Experiments find that AgInO2 (R-3m, hexagonal axes, 12 atoms per cell, powder X-ray diffraction) has a conventional cell volume of 175.5 Å³.
Experiment gives CrSi2 (P6222, Z = 3, single crystal, XRD) a conventional cell volume of 107.6 Å³.
Experiments find that NaAlCdF6 (Pnma, 36 atoms per cell, diffraction) has a conventional cell volume of 450.8 Å³.
Experiments find that Ba2MnP4H6O16 (P21/c, Z = 2, 173 K, diffraction) has a conventional cell volume of 656.3 Å³.
Experiments find that CeIr2B2 (CaRh2B2-type orthorhombic, Fddd, 40 atoms per cell, 300 K, powder XRD) has a conventional cell volume of 601.5 Å³.
Experiment gives Li3PO4 (Pnma, Z = 4, diffraction) a conventional cell volume of 315.3 Å³.
Experiment gives CrN (Fm-3m, 8 atoms per cell, powder X-ray diffraction) a conventional cell volume of 70.7 Å³.
Experiments find that KPrGeSe4 (P21, 14 atoms per cell, 298 K, diffraction) has a conventional cell volume of 408.8 Å³.
Experiment gives LaB2Ir3 (P6/mmm, 6 atoms per cell, diffraction) a conventional cell volume of 82.91 Å³.
Experiments find that AlNi3 (Pm-3m, Z = 1, property table) has a conventional cell volume of 45.5 Å³.
Experiments find that ZnSe (zincblende, F-43m, Z = 4, 300 K) has a conventional cell volume of 182.3 Å³.
Experiments find that ZrCl4 (P2/c, Z = 2, diffraction) has a conventional cell volume of 278.2 Å³.